formula & space group & system & functional & average volume per atom [Å³/atom] & measured \\
\hline
Ta$_2$NbTe$_6$ & C2/m, monoclinic & spin polarization neglected & r²SCAN+rVV10 & 27 & - \\
ZrCoZn & Cmcm, orthorhombic & uniaxially strained by -1.6% along [001] & HISS & 15 & - \\
CuMg$_{14}$VO$_{16}$ & Pmmm, orthorhombic & - & r²SCAN+U & 9 & - \\
BaSc$_{22}$C$_{17}$ & P-1, triclinic & - & r2SCAN & 16 & - \\
InAl$_3$N$_2$P$_2$ & Cmm2, orthorhombic & - & PET-OMAD-S (machine-learned potential) & 16 & - \\
defect chalcopyrite CdAl$_2$Te$_4$ & I-4, tetragonal & - & HSEsol & 32 & - \\
Mg$_2$ScWO$_6$ & C2/m, monoclinic & - & PBEsol & 11 & - \\
hexagonal zinc telluride & P6$_3$mc, hexagonal & - & r²SCAN+rVV10 & 28 & volume = 27.59 Å³/atom (diffraction) \\
AgCuBi$_2$Se$_4$ & I-4, tetragonal & under 4 GPa pressure & r2SCAN & 28 & - \\
orthorhombic magnesium silicon nitride & Pna2$_1$, orthorhombic & uniaxially strained by +1.6% along [001] & PBEsol & 11 & - \\
Y$_2$Cu$_3$AgAl$_4$ & P-4m2, tetragonal & - & r2SCAN & 18 & - \\
ScNiIrSi$_2$ & I-4m2, tetragonal & - & r2SCAN & 15 & - \\